Simulation summary

Formula	Space group	Theory	Average volume per atom [A^3/atom]	experiment
KYS₂	P6₃/mmc	HSE	25.9	KYS2 (R-3m): volume 25.54 Å³/atom (293 K, diffraction)
NaBiHf₂O₆	R3	r2SCAN+D3(BJ)-ATM	13.3	-
Y₄FeIn	C2/c	r²SCAN	27.8	-
SnPb₃	R3m	r²SCAN	40.3	-
NiLiZn₅	P4/mmm	MACE-MPA-0 (machine-learned potential)	14.8	-
ScRuIrGa	Pmmm	r²SCAN	14.8	-
FrGeCl₃	Pm-3m	r2SCAN+rVV10	29.1	-
Pd2Se3	C2/m	r²SCAN	21.6	-